Promethium (Pm) has a first ionisation energy of 5.58 eV. What is the first ionisation energy of samarium (Sm)? It is 5.64 eV.